Calculated properties

Calculations on monoclinic Pb2SnF8 in C2/m, #12 with r²SCAN yield a distance to the next valence band of 0.09 eV.
With r2SCAN+rVV10, we obtain for monoclinic LaCuTeS in P2_1/c, #14 a volume of 23.4 Å³ per atom. Experimentally, LaCuTeS (P21/c) has a volume of 23.46 Å³/atom (153 K, diffraction).
With r²SCAN, we obtain for the (131) surface of GdNiGe3 in Cmmm (ending in NiGe3 over 2 Gd) a moment within spheres of topmost atoms (Gd) of 7.08 μB.
Calculations on orthorhombic Na2ThBr6 in Pnnm, #58 with r2SCAN+rVV10 yield a quadrupole coupling size (Th) of 441 MHz and a highest NQR line (Th) of 125 MHz.
Calculations on tetragonal TbFe2Ge2 in I4/mmm, #139 with r²SCAN yield a nearest neighbours (Fe–Ge) of 2.45 Å and a nearest neighbours (Tb–Ge) of 3.04 Å.
Calculations on hexagonal Mg4NiPtIn2 in P-6m2, #187 with r²SCAN yield a formation energy of -0.39 eV per atom.
With r²SCAN, we obtain for monoclinic CsReOF6 in P2_1/c, #14 an elastic constant (C11) of 31.3 GPa, an elastic constant (C12) of 10.0 GPa, an elastic constant (C13) of 11.4 GPa, an elastic constant (C22) of 18.3 GPa, an elastic constant (C23) of 11.2 GPa and an elastic constant (C33) of 23.7 GPa.
Calculations on the GdAlO3(001)/InAs(110) heterojunction with r2SCAN+rVV10 with HSE06 band edges (remark: 4f levels left out) yield a valence offset (film less substrate) of -3.20 eV and a conduction offset (film less substrate) of 3.35 eV.
With r2SCAN+DMFT at 600 K with a fixed double counting, we obtain for tetragonal Th2CoC2 in I4/mmm, #139 (double counting: fixed, bands: r2scan, kelvin: 600) a magnetic ions' share of the states at the poorer edge of the gap by DMFT, taken as 0 if there is no gap or a wide band sets it of 0.00 %.
Calculations on monoclinic Y3GeTe2 in C2/m, #12 with r2SCAN+rVV10 yield an absorption of a small sphere in water (400 to 700 nm) of 14 μm²/μm³ and an absorption of a small sphere in water (700 to 1350 nm) of 9.0 μm²/μm³.
With r2SCAN with hybrid band edges, we obtain for the Nb0.9Ga0.1O2.4/GaN interface (remark: a learned potential made the glass; this method failed a lab check: barrier for electrons) an electron barrier of 0.896 eV.
With r2SCAN+U, we obtain for monoclinic Sr8Fe2Ru2O13 in C2/m, #12 a bulk over shear modulus of 1.88, a longitudinal sound speed of 5.75 km/s, a transverse sound speed of 3.21 km/s, a mean sound speed of 3.57 km/s, a Debye temperature of 434 K and a minimum lattice thermal conductivity of 1.1 W/(m K).